{"compound": "potassium chloride (KCl)", "method": "r2SCAN+rVV10", "bulk modulus [GPa]": 21, "measured": "bulk modulus = 19.7 GPa (4.2 K)"}
{"compound": "CaAu2P4", "space_group": "Fddd", "method": "r²SCAN", "bulk modulus [GPa]": 54}
{"compound": "HfZrTaSe6", "space_group": "Cm", "system": "on the lattice of HfZrTaS6", "method": "rVV10", "bulk modulus [GPa]": 77}
{"compound": "Sc2Pt2Ga", "space_group": "Immm", "method": "MACE-MPA-0 (machine-learned potential)", "bulk modulus [GPa]": 125}
{"compound": "CuH3IO6·H2O", "space_group": "P2_12_12_1", "method": "r2SCAN+rVV10", "bulk modulus [GPa]": 50}
{"compound": "HfTiAl", "space_group": "P-3m1", "method": "r²SCAN", "bulk modulus [GPa]": 113}
{"compound": "Mg16AgAl12", "space_group": "Cm", "method": "r²SCAN", "bulk modulus [GPa]": 55}
{"compound": "Rb2KTlCl4", "space_group": "P2/m", "method": "PBEsol", "bulk modulus [GPa]": 19}